Simulation summary

* bismuthinite (Bi2S3) (Pnma): r2SCAN+rVV10 isochoric heat capacity (50 K) 45.0 J/(mol K), isochoric heat capacity (100 K) 81.5 J/(mol K), isochoric heat capacity (200 K) 109.5 J/(mol K), isochoric heat capacity (298 K) 117.5 J/(mol K), isochoric heat capacity (600 K) 123.0 J/(mol K), isochoric heat capacity (1000 K) 124.0 J/(mol K) [measured: heat capacity = 122.2 J/(mol K) (298.15 K, evaluated compilation)]